- Ba₂Ce₂Th₃O₁₁ (space group R-3m): the Hubbard-I limit (on PBEsol, with multiplets scaled to measurement) f ion's valence in the Hubbard-I limit 3, energy to bring an electron from the filled bands into the f shell, in the Hubbard-I limit 6.9 eV
- BaTbAgS₃ (space group C2/m): the Hubbard-I limit (on PBEsol, with multiplets scaled to measurement) f ion's valence in the Hubbard-I limit 3, energy to bring an electron from the filled bands into the f shell, in the Hubbard-I limit 4.4 eV